crystal; symmetry; system; experiment; theory; result
LuGe3; Cmcm; -; -; LDA; volume 18.4 Å³ per atom
strontium chlorofluoride (SrClF); F-43m; -; -; PBEsol; calculated band gap 5.76 eV
HgI; R-3m; -; HgI (I4/mmm): volume 34.92 Å³/atom (150 K, diffraction); HSE06+D3; volume 41.4 Å³ per atom
Pb2SSe; R-3m; +0.5% biaxial strain in the (0001) plane; -; PBE; lowest optical phonon at the zone centre (negative if imaginary) 49.31 cm⁻¹